Reported measurements

composition	conventional cell volume (lab-measured) [Å³]
Sr(FeSb3)4 (Im-3, Z = 2, powder, 3 K, diffraction)	768.6
ScAs (rock-salt, Fm-3m, 8 atoms per cell)	165.5